InAl4N5 (space group I-4, No. 82), (100)-oriented surface, 3.5 Å thick by MGGAC → computed smallest direct gap 1.091 eV [measured: Al0.8In0.2N (alloy, P63mc): band gap 4.24 eV (film, along c, 300 K, spectroscopic ellipsometry)]
Ga3In2P4Sb (space group Cm), on the lattice of Ga3In2As4Sb by r²SCAN → computed smallest direct gap 0.448 eV
CsNbCl6 (space group R-3, No. 148), at 6 GPa by HSE → computed smallest direct gap 3.385 eV
AuScSe2 (space group P3m1, No. 156) by HSE → computed smallest direct gap 1.761 eV, hole mass (harmonic mean over directions) 0.481 m_e
Ruddlesden–Popper Sr3Ti2O7, biaxial ε∥ = -0.8%, (001) plane by GGA-PBEsol → computed smallest direct gap 2.209 eV
Pb4SbAsBr2 (space group I-4m2, No. 119), +4.5% equibiaxial strain in (001), other strain components zero by HSE → computed smallest direct gap 0.427 eV
SrPtSO6 (space group P312, No. 149) by PBE0 → computed smallest direct gap 4.803 eV
ZrHf2PtS8 (space group P3m1) by DFT-LDA → computed smallest direct gap 1.159 eV
KSrCO3F (space group P-6m2, No. 187) by GGA-PBEsol → computed smallest direct gap 4.161 eV [measured: optical gap 6.36 eV (single crystal, UV transmission cut-off wavelength)]
Mg4VSbAs6 (space group Cm, No. 8), in the Mg4VPAs6 lattice by HSE → computed smallest direct gap 0.817 eV
MgZnO2 (space group I41/amd), -1.6% uniaxial strain along [001] by HSE → computed smallest direct gap 4.939 eV [measured: MgZnO2 (alloy, P63mc): band gap 4.5 eV (film)]
Pb2Ge2STe3 (space group R3m, No. 160), biaxial ε∥ = +2.4%, (0001) plane by RS-DDH → computed smallest direct gap 1.011 eV
Sc2Zr2O7 (space group C2/m, No. 12), (110)-oriented surface, 15.8 Å thick by r²SCAN (remark: doubtful: the cells may differ in a second way, such as a distortion that only some of them made, so their differences needn't come from the stated change) → computed smallest direct gap 4.416 eV
LuAgSSe (space group R-3m, No. 166), biaxial ε∥ = -3%, (11-20) plane by HISS → computed smallest direct gap 2.752 eV
LaBiO2Cl2 (space group P4mm, No. 99) by DD-r²SCANH → computed smallest direct gap 4.433 eV
BaSi4O9 (space group C2), on the lattice of PbSi4O9 by DSH → computed smallest direct gap 8.585 eV